| crystal | symmetry | case | method | result |
|---|---|---|---|---|
| Mg2STe | #160 | +3% biaxial strain in the (0001) plane | r²SCAN | εzz (z normal to the (0001) plane) -2.083 % |
| As2Bi4Cd3 | #2 | (02-1) surface | r²SCAN+rVV10 | surface energy γ 0.40 J m⁻² |
| Nb2O12Sc5 | #12 | -0.5% biaxial strain in the (100) plane | PET-MAD-S 1.6 (machine-learned potential) | mean atomic volume 11.6 Å³/atom |
| C16H11CdIN2O | P-1 | - | r²SCAN+rVV10 shifted to the HSE06 gap | n∞ 1.99; high-frequency dielectric constant ε∞ 3.96; refractive index at 589 nm 2.21; double refraction at long wavelengths 0.645; optical anisotropy Δn (589 nm) 1.011; direct-transition absorption onset at α = 1 × 10⁴ cm⁻¹ 2.43 eV |
| RbTl2F3 | Pmc21 | - | r²SCAN+rVV10 | ΔHf -2.19 eV/atom |
| chalcopyrite AsGa2Sb | - | - | r²SCAN+rVV10 and r²SCAN | average electronic dielectric constant 13.50 |
| hexagonal silicon nitride (0001)/nickel bromide (0001) junction | - | - | r²SCAN+rVV10 | ideal work of separation (W_sep) 0.31 J m⁻²; shortest distance across the interface 3.27 angstrom; potential step due to the interface dipole 0.54 eV |
| CdCu2S4Si | #121 | - | r²SCAN + spin-orbit coupling | 900 K conductivity-to-relaxation-time ratio (undoped) 0.0018 ×10¹⁸ per Ω m s |
| C4Nb2ScTa | #10 | - | r²SCAN | volume-normalized absorption cross section of a small nanosphere in water (400–700 nm) 13 μm²/μm³; volume-normalized absorption cross section of a small nanosphere in water (700–1350 nm) 11 μm²/μm³ |
| Na2Ca3Cl8 | R-3m | - | PBEsol ΔSCF, scaled to measurement | Ce³⁺ 4f→5d_1 excitation energy 3.61 eV; photon energy of Ce(III) 5d-4f luminescence 3.41 eV |
| TiPtRu2 | P4/mmm | - | r²SCAN | average DOS within approximately ±0.2 eV of the Fermi level 0.986 states/eV per atom; avg. Fermi velocity vF 4.248 10⁵ m/s; polarization-averaged intraband plasma energy 6.478 eV; basal-plane Drude plasma energy ħω_p 6.680 eV; c-axis Drude plasma frequency 6.054 eV; ⟨ρλ⟩ (orientational average) 6.066 10⁻¹⁶ Ω m² |
| Sb4Se3S3 | Pmc21 | N on S's site, site 2b at 0.5 0.45 0.27 | r²SCAN+rVV10 with HSE06 band edges | number of unpaired electrons per defect of charge +3 2; number of unpaired electrons per defect of charge +2 1; number of unpaired electrons per defect of charge -1 0.00 |
| C2Li2ScY | #115 | temperature: 300 | HSE | component of the lattice thermal conductivity tensor along c at room temperature (DFT-HSE06, BTE) 19.93 W m⁻¹ K⁻¹; κL enhancement of the isotopically pure crystal over natural abundance at room temperature in HSE06 1.9 % |
| Ag4Au5Ge | #123 | - | r²SCAN | Fermi-level density of states g(EF) in the presence of SOC 0.27 per eV per atom |
| Al2MnRu3 | #123 | on the lattice of MnCo3Al2 | SCAN | magnetic moment per atom 0.36 Bohr magnetons per atom |
| AsCdGeP | #24 | - | HSE | calculated minimum direct energy gap 1.05 eV |